Formula & Symmetry & Case & Functional & Result & experimental value \\
\hline
Sr4PtO6 & R-3c & element: Sr & r2SCAN, harmonic, at constant volume & C$_v$ (r2SCAN, harmonic, T = 298 K) 230 J/(mol K) & - \\
Mg3As2 & C2/m & - & PET-OMAD-S (machine-learned potential) & average linear CTE at 300 K 17.65 ppm/K; Gruneisen gamma at 300 K 1.549; C$_P$(T = 300 K) 118.75 J/(mol K); S at 298.15 K 160.60 J/(mol K) & - \\
Th$_2$OsGe$_2$ & #12 & - & PBEsol, quasi-harmonic to first order, at constant pressure & molar heat capacity C$_p$ at 300 K using the PBEsol functional 124.5 J/(mol K) & - \\
half-Heusler NbIrSn & - & - & PET-OMAD, quasi-harmonic to first order, at constant pressure (on a structure that the potential relaxed and DFT didn't) & molar heat capacity C$_p$ at 300 K using a machine-learning force field 71.4 J/(mol K) & - \\
γ-CuI & - & - & PBEsol & average linear CTE at 300 K 13.85 ppm/K; Gruneisen gamma at 300 K 1.334; C$_P$(T = 300 K) 49.38 J/(mol K); S at 298.15 K 88.88 J/(mol K) & linear thermal expansion coefficient 19.2 10⁻⁶/K, heat capacity 54.06 J/(mol K) (powder, 298.15 K, low-temperature data of King et al.), standard entropy 96.6 J/(mol K) (298.15 K, from the low-temperature data reported by King et al.) \\
ZrNb$_2$GeC$_2$ & #194 & - & PBEsol, quasi-harmonic to first order, at constant pressure, with the electrons' part, if any & molar heat capacity C$_p$ at 300 K using the PBEsol functional 123.6 J/(mol K) & - \\
NbMo & #221 & - & PBEsol & average linear CTE at 300 K 5.551 ppm/K; Gruneisen gamma at 300 K 1.618; C$_P$(T = 300 K) 47.58 J/(mol K); S at 298.15 K 58.44 J/(mol K) & - \\
Heusler NbNi$_2$Al & - & - & PBEsol & softest optical mode frequency at q = 0 (negative if unstable) 116.0 cm⁻¹; average linear CTE at 300 K 11.30 ppm/K; Gruneisen gamma at 300 K 2.237; C$_P$(T = 300 K) 96.64 J/(mol K); S at 298.15 K 136.32 J/(mol K) & - \\
SrHgPb & #186 & - & PET-OMAD, quasi-harmonic to first order, at constant pressure (on a structure that the potential relaxed and DFT didn't) & molar heat capacity C$_p$ at 300 K using a machine-learning force field 77.7 J/(mol K) & - \\
YNbB4 & P6/mmm & - & r2SCAN, harmonic & upper edge divided by lower edge of the lowest-frequency gap in the r2SCAN phonon spectrum (set to 1 without a gap) 1.39; zero-point energy (r2SCAN) 87.8 meV/atom; vibrational entropy S$_{vib}$ at 298 K (r2SCAN) 76.2 J/(mol K) & - \\
AlBP2 & P-4m2 & - & LDA & average linear CTE at 300 K 3.342 ppm/K; Gruneisen gamma at 300 K 0.602; C$_P$(T = 300 K) 73.76 J/(mol K); S at 298.15 K 63.88 J/(mol K) & - \\
Y$_3$Os & #62 & - & PET-MAD corrected by r2SCAN, by thermodynamic integration & latent heat of melting from a potential corrected by density functional theory 56.4 kJ/mol; volume change on melting (DFT-corrected potential) 2.7 %; melting point 1457 K & - \\
Ca5MgP4 & P21/m & - & a learned potential, harmonic, on a structure that the potential relaxed and DFT didn't & edge ratio ν$_{high}$/ν$_{low}$ of the lowest-lying vibrational band gap predicted by an ML potential (1 for a gapless spectrum) 1; zero-point vibrational energy (ZPVE) from a machine-learning interatomic potential 38.1 meV/atom; vibrational contribution to the entropy at T = 298 K (ML potential) 283 J/(mol K) & - \\
Co$_2$ZrSi$_2$ & #139 & under 10 GPa pressure & PET-OMAD-S (machine-learned potential) & softest optical mode frequency at q = 0 (negative if unstable) 190.7 cm⁻¹; average linear CTE at 300 K 6.593 ppm/K; Gruneisen gamma at 300 K 1.645; C$_P$(T = 300 K) 104.35 J/(mol K); S at 298.15 K 105.15 J/(mol K) & - \\
KLi$_4$Br$_5$ & #4 & - & a learned potential, harmonic, at constant volume, on a structure that the potential relaxed and DFT didn't & constant-volume heat capacity C$_V$ at 298 K (MLIP, harmonic approximation) 230 J/(mol K) & - \\
SrIrH$_7$ & #19 & - & r2SCAN+rVV10, harmonic & upper edge divided by lower edge of the lowest-frequency gap in the r2SCAN phonon spectrum (set to 1 without a gap) 2.24; zero-point energy (r2SCAN) 170.9 meV/atom; vibrational entropy S$_{vib}$ at 298 K (r2SCAN) 134.1 J/(mol K) & - \\
BaVO3F & Pnma & - & a learned potential, harmonic, on a structure that the potential relaxed and DFT didn't & edge ratio ν$_{high}$/ν$_{low}$ of the lowest-lying vibrational band gap predicted by an ML potential (1 for a gapless spectrum) 1.04; zero-point vibrational energy (ZPVE) from a machine-learning interatomic potential 63.0 meV/atom; vibrational contribution to the entropy at T = 298 K (ML potential) 137.4 J/(mol K) & - \\
Li$_3$In$_2$ & #166 & - & PBEsol & softest optical mode frequency at q = 0 (negative if unstable) 98.26 cm⁻¹; average linear CTE at 300 K 27.27 ppm/K; in-plane (⊥ c) coefficient of linear thermal expansion at 300 K 27.89 ppm/K; α$_c$ at 300 K 26.03 ppm/K; Gruneisen gamma at 300 K 1.363; C$_P$(T = 300 K) 117.65 J/(mol K) & - \\
Li$_2$IrPd & #166 & - & a learned potential, harmonic, at constant volume, on a structure that the potential relaxed and DFT didn't & constant-volume heat capacity C$_V$ at 298 K (MLIP, harmonic approximation) 86.4 J/(mol K) & - \\
LaNi$_3$ & #166 & double counting: fixed, kelvin: 600 & PBEsol+DMFT at 600 K with a fixed double counting & proportion of states on the magnetic ions at the poorer edge of the DMFT band gap, defined as 0 if the gap is absent or set by a broad band 0.0 %; electronic heat capacity coefficient by DMFT 17.6 mJ/(mol K²) & - \\
InGa$_2$AlAs$_4$ & #121 & - & PBEsol & softest optical mode frequency at q = 0 (negative if unstable) 64.96 cm⁻¹; average linear CTE at 300 K 5.009 ppm/K; Gruneisen gamma at 300 K 0.620; C$_P$(T = 300 K) 185.36 J/(mol K); S at 298.15 K 268.08 J/(mol K) & - \\
In2AlAs3 & I-4m2 & - & PBEsol & softest optical mode frequency at q = 0 (negative if unstable) 51.14 cm⁻¹; average linear CTE at 300 K 4.729 ppm/K; Gruneisen gamma at 300 K 0.588; C$_P$(T = 300 K) 139.98 J/(mol K); S at 298.15 K 211.98 J/(mol K) & - \\
InAlN2 & R3m & - & PET-OMAD-S (machine-learned potential) & S at 298.15 K 67.00 J/(mol K) & - \\
TmRu$_3$B$_2$ & #191 & - & r2SCAN, quasi-harmonic to first order, at constant pressure, with the electrons' part, if any & heat capacity at constant pressure at 300 K (r2SCAN) 132.0 J/(mol K) & - \\
L12 ScGa$_3$ & #221 & - & PBEsol & softest optical mode frequency at q = 0 (negative if unstable) 133.3 cm⁻¹; average linear CTE at 300 K 17.78 ppm/K; Gruneisen gamma at 300 K 1.850; C$_P$(T = 300 K) 98.76 J/(mol K); S at 298.15 K 140.04 J/(mol K) & - \\
Lu & P63/mmc & - & PBEsol & softest optical mode frequency at q = 0 (negative if unstable) 72.34 cm⁻¹; average linear CTE at 300 K 8.815 ppm/K; in-plane (⊥ c) coefficient of linear thermal expansion at 300 K 5.748 ppm/K; α$_c$ at 300 K 14.95 ppm/K; Gruneisen gamma at 300 K 0.860; C$_P$(T = 300 K) 25.86 J/(mol K) & linear thermal expansion coefficient 9.9 10⁻⁶/K (hcp, 298 K), linear thermal expansion coefficient 4.8 10⁻⁶/K (A3 (hP2), single crystal, in the basal plane, 297 K), linear thermal expansion coefficient 20 10⁻⁶/K (along c, 293 K), Grüneisen parameter 1.15 (hcp), heat capacity 26.9 J/(mol K) (hcp, 298 K) \\
LaZrTaO6 & P321 & - & r2SCAN, harmonic, at constant volume & C$_v$ (r2SCAN, harmonic, T = 298 K) 174.6 J/(mol K) & - \\
Re$_3$SnAs$_6$ & #166 & element: Sn & a learned potential, harmonic, on a structure that the potential relaxed and DFT didn't & edge ratio ν$_{high}$/ν$_{low}$ of the lowest-lying vibrational band gap predicted by an ML potential (1 for a gapless spectrum) 1; zero-point vibrational energy (ZPVE) from a machine-learning interatomic potential 35.0 meV/atom; vibrational contribution to the entropy at T = 298 K (ML potential) 297 J/(mol K); average vibrational frequency of Sn from a machine-learning potential 170 cm⁻¹; one-dimensional root-mean-square displacement of tin at 298 K (MLIP) 0.062 angstrom & - \\
rock-salt HfC & Fm-3m & - & PBEsol & average linear CTE at 300 K 5.355 ppm/K; Gruneisen gamma at 300 K 1.605; C$_P$(T = 300 K) 37.90 J/(mol K); S at 298.15 K 38.84 J/(mol K) & linear thermal expansion coefficient 6.6 10⁻⁶/K (mean), heat capacity 38.2 J/(mol K), standard entropy 40.1 J/(mol K) (298 K) \\
perovskite-type Sc$_3$InB & - & - & PBEsol & softest optical mode frequency at q = 0 (negative if unstable) 116.7 cm⁻¹; average linear CTE at 300 K 9.062 ppm/K; Gruneisen gamma at 300 K 1.185; C$_P$(T = 300 K) 114.85 J/(mol K); S at 298.15 K 153.35 J/(mol K) & - \\
Sc$_3$BN & #156 & - & r2SCAN, harmonic & upper edge divided by lower edge of the lowest-frequency gap in the r2SCAN phonon spectrum (set to 1 without a gap) 1.06; zero-point energy (r2SCAN) 57.8 meV/atom; vibrational entropy S$_{vib}$ at 298 K (r2SCAN) 98.5 J/(mol K) & - \\
CsMgScTe$_3$ & #63 & element: Cs & a learned potential, harmonic, at constant volume, on a structure that the potential relaxed and DFT didn't & constant-volume heat capacity C$_V$ at 298 K (MLIP, harmonic approximation) 143.4 J/(mol K) & - \\